First-principles data

When Pt (Fm-3m) is calculated with r2SCAN, the bulk resistivity at room temperature is 10.5 micro-ohm cm. When Pt (Fm-3m) is measured, the resistivity is 10.5 μΩ cm (polycrystal, 293 K, handbook value). When CsBaBi6 (R-3m) is calculated with r2SCAN, the cell volume per atom is 39.7 Å³/atom.